## CaIrSi3 (space group I4mm, No. 107)
HSE12s results
calculated band gap: 0.00 eV
experiment: band gap 0 eV (a metal, no gap)

## Ir3NiRh3 (space group P6_3/m, No. 176)
r²SCAN results
site moments (Ni): 0.72 μB
site moments (Rh): 0.23 μB
site moments (Ir): 0.25 μB

## Au6Mg5Mn (space group Immm, No. 71)
r²SCAN results
mean Bader basin volume (Mg): 5.7 Å³
mean Bader basin volume (Mn): 11.8 Å³
mean Bader basin volume (Au): 28.0 Å³

## ordered AlSb0.5P0.5 (space group P-4m2, No. 115), calculated at 300 K
r2SCAN+rVV10 results
lattice thermal conductivity within one 100 nm grain (a): 18 W/(m K)
lattice thermal conductivity within one 100 nm grain (b): 18 W/(m K)
lattice thermal conductivity within one 100 nm grain (c): 9.8 W/(m K)

## IrMgY2 (space group P4/mmm, No. 123)
r²SCAN results
unscreened plasma energy of free electrons: 4.24 eV
least unscreened plasma energy over polarisations: 3.26 eV
lowest plasmon: 11.94 eV
sunlight absorbed by an opaque piece: 42 %
daylight through a 10 nm film: 32 %
width of hyperbolic range: 0.00 eV

## Cl6Pu2Sc (space group C2/m, No. 12)
r2SCAN+rVV10 results
nearest neighbours (Sc–Cl): 2.51 Å
nearest neighbours (Pu–Cl): 2.80 Å

## YNbRh2Bi2 (space group Pmn21)
r²SCAN results
energy of formation: -0.66 eV/atom

## nitronium nitrate (N2O5) (space group P63/mmc)
r2SCAN+rVV10 results
electron mass (in the ab plane): 8.8 m_e
electron mass (along c): 6.1 m_e